{"formula": "HS3N (Pnma, 40 atoms per cell, diffraction)", "source": "measured", "volume of the conventional unit cell [Å³]": 748}
{"formula": "Mo15Se19 (α, P63/m, Z = 2)", "source": "measured", "volume of the conventional unit cell [Å³]": 1520}
{"formula": "LiMgBi (MgAgAs type, F-43m, 12 atoms per cell)", "source": "measured", "volume of the conventional unit cell [Å³]": 305}
{"formula": "NdAgAs2 (Pmmn, Z = 2, diffraction)", "source": "measured", "volume of the conventional unit cell [Å³]": 171}
{"formula": "C28H16F6PS4 (P-421c, 110 atoms per cell, 298 K, diffraction)", "source": "measured", "volume of the conventional unit cell [Å³]": 1190}
{"formula": "AmP (Fm-3m, 8 atoms per cell)", "source": "measured", "volume of the conventional unit cell [Å³]": 186}
{"formula": "C9H7N2O (P-1, Z = 2, 298 K, diffraction)", "source": "measured", "volume of the conventional unit cell [Å³]": 370}
{"formula": "Mn3PtN (Pm-3m, 5 atoms per cell, 295 K)", "source": "measured", "volume of the conventional unit cell [Å³]": 62}